DFT (r2SCAN) run on Zr2Pd2InSb (I-42d) finished: gap slope with pressure = 6.0 meV/GPa, calculated gap slope with log volume = -0.76 eV, calculated least direct gap slope with log volume = -0.76 eV, hydrostatic bulk modulus = 125 GPa
DFT (r2SCAN) run on B2Fe2Sc (I4/mmm) finished: energy of formation = -0.48 eV per atom
HSE12 run on Al4CoNiPt2 (P4mm) finished: volume = 12.8 Å³ per atom
r²SCAN+rVV10 run on O8Si2V3 (P2_1/c) (remark: the magnetic order is undecided) finished: net moment = 0.54 μB per atom
r²SCAN+rVV10 with HSE06 band edges run on Fm-3m Au(111) on P42/mnm SnO2(110), fit 4 (remark: this method failed a lab check: a barrier's change between two metals on one substrate) finished: electron barrier = -0.0578 eV, hole barrier = 2.91 eV [experimental value: Au on SnO2: Schottky barrier for electrons = 0.98 eV (298 K, photoresponse)]
the RPA on formation and cohesion (on r²SCAN's orbitals) run on Heusler Co2MnSi (remark: from ferromagnetic hcp Co and α-Mn) finished: formation energy by the RPA = -0.356 eV per atom [experimental value: formation enthalpy = -169.6 kJ/mol (powder, 298 K, high-temperature direct synthesis calorimetry)]
r²SCAN+rVV10 with HSE06 band edges run on BiInTe2 (R3m), H_i defect, defect formation energy minimized over growth conditions (remark: The perfect crystal gains by a distortion that a defect or a carrier set off in another calculation, so it is probably unstable at 0 K, and these numbers are for the undistorted form) finished: formation energy with Fermi level at valence band top (charge +1) = 1.62 eV, formation energy with Fermi level at valence band top (charge 0) = 0.96 eV, formation energy with Fermi level at valence band top (charge -1) = 0.96 eV
DFT (r2SCAN) run on AuN4Zr6 (Cmcm) finished: permittivity at 633 nm (ε1) = -4.1, permittivity at 633 nm (ε2) = 18
DFT (r2SCAN) run on magnesium tantalate (Pmn2_1) finished: electron mass (along a) = 0.57 m_e, electron mass (along b) = 1.2 m_e, electron mass (along c) = 1.3 m_e
DFT (r2SCAN) run on BiCa2Na3O6 (Fddd) finished: strongest infrared line = 338 cm-1, strongest infrared line's intensity = 1398 km/mol, total infrared intensity = 5942 km/mol, highest polar longitudinal frequency = 561 cm-1
DFT (r2SCAN) run on Mn5Si3-type Si3Zr5 (10-12) surface finished: surface energy = 1.88 J/m²
hybrid DFT (HSE06) run on LaDyO3 (P3m1) (remark: 4f levels left out) finished: calculated least direct gap = 5.96 eV
DFT (r2SCAN) run on La2AgAlS5 (Cmc21) finished: largest Pockels coefficient = 1.56 pm/V, largest n3r = 28.5 pm/V, largest n3r over the permittivity along the field = 1.50 pm/V
hybrid DFT (HSE06) run on Pd2PtSe6 (C2/m) finished: calculated layer band gap = 1.28 eV
r²SCAN with HSE06 band edges run on MoN3Sr (P1), V_N defect, Wyckoff 1a, (x, y, z) = (0.65, 0.38, 0.68), μi fixed by the compound's decomposition products (remark: further charges may be stable) finished: formation energy with Fermi level at valence band top (charge +1) = -1.37 eV
HSE06+D3 run on cyclododecasulfur (sulfur) finished: calculated band gap = 3.09 eV [experimental value: S (orthorhombic, Fddd): band gap = 2.6 eV]
DFT (r2SCAN) run on Hg2U (P6/mmm) finished: sizes of spin moments (with spin-orbit coupling, U) = 2.56 μB
r²SCAN+rVV10 shifted to the HSE06 gap run on Cs3Sm3PuS8 (R-3m) (remark: 4f levels left out) finished: calculated onset above band gap = 0.19 eV, onset of direct absorption at 10 per μm = 3.95 eV, direct absorption at 589 nm = 0.16 per μm, efficiency of an ideal solar cell 0.5 μm thick by direct absorption = 17.1 %
r²SCAN+rVV10 run on Ag2CuTeSe4 (I-4) finished: energy of formation = 0.00 eV per atom
r²SCAN + spin-orbit coupling run on In2CrS4 (Imma) finished: orbital moments (spins along c, Cr) = -0.026 μB
DFT-LDA run on MgLaNi2Ga2 (P-3m1), +2.4% biaxial strain in the (0001) plane, other dimensions held finished: density of states within about 0.2 eV of the Fermi level = 0.633 states/eV per atom, energy relative to the unstrained cell = 14.58 meV/atom, mean in-plane stress, positive in tension = 5.577 GPa
r²SCAN + spin-orbit coupling run on ordered W0.5Mo0.5S2 (Amm2), p-type carriers (remark: The undoped crystal's own electrons and holes change the coefficient by 10 μV/K or more up to 10¹⁸ per cm³ at 900 K, and the second set's often at heavier doping and lower temperature too. Those values hang on the gap, and on giving electrons and holes the same relaxation time. r2SCAN usually makes a gap too narrow. HSE06 gives these bands a gap of 1.49 eV) finished: Seebeck coefficient at 300 K (doping 1e+18 per cm³) = 459 μV/K, Seebeck coefficient at 300 K (doping 1e+19 per cm³) = 265 μV/K, Seebeck coefficient at 300 K (doping 1e+20 per cm³) = 99 μV/K, Seebeck coefficient at 300 K (doping 1e+21 per cm³) = 26 μV/K
DFT (r2SCAN) run on YZn3InO6 (R3m) finished: volume = 13.3 Å³ per atom
r²SCAN+rVV10 run on Br2Pa2Rb3S5 (I4/mmm) finished: energy above hull = 70 meV/atom, cohesive energy = 4.71 eV/atom, density = 4.47 g/cm³, formation energy with spin-orbit coupling = -1.843 eV/atom
HSE06 + spin-orbit coupling run on RuSi2 (Cmce), holes finished: highest power factor over relaxation time (300 K) = 13 ×10¹⁰ W/(m K² s), highest power factor over relaxation time (600 K) = 28 ×10¹⁰ W/(m K² s), highest power factor over relaxation time (900 K) = 40 ×10¹⁰ W/(m K² s)
DFT (PBEsol) run on Pd9CuBi2 (P4/mmm), neutral Bi vacancy, 24-atom cell finished: density of states within about 0.4 eV of the Fermi level = 0.884 states/eV per atom
HSE06 + spin-orbit coupling run on Ag2InO4Sc (P-3m1), p-type carriers finished: Seebeck coefficient at 600 K (doping 1e+18 per cm³) = 785 μV/K, Seebeck coefficient at 600 K (doping 1e+19 per cm³) = 586 μV/K, Seebeck coefficient at 600 K (doping 1e+20 per cm³) = 389 μV/K, Seebeck coefficient at 600 K (doping 1e+21 per cm³) = 195 μV/K
r²SCAN+rVV10 with HSE06 band edges run on Ga2AlSb3 (I-4m2), Ga vacancy, in the growth that favours it most finished: formation energy with Fermi level in mid gap = 1.63 eV
r²SCAN+D3 run on calcite-type gallium borate finished: volume = 8.5 Å³ per atom [experimental value: volume = 8.53 Å³/atom (100 K, diffraction)]
DFT (r2SCAN) run on Ag2GdMg (Fm-3m) finished: wavelength (dip in reflectance) = 390 nm, reflectance (dip in reflectance) = 33 %
DFT (r2SCAN) run on CoS6Ta3 (P6_322) finished: states at the Fermi level = 0.32 per eV per atom
DFT (r2SCAN) run on TaVRhIr (I-4m2) finished: states at the Fermi level per eV per atom of its element (Ta 5d) = 0.46, states at the Fermi level per eV per atom of its element (V 3d) = 0.97, states at the Fermi level per eV per atom of its element (Rh 4d) = 0.30, states at the Fermi level per eV per atom of its element (Ir 5d) = 0.27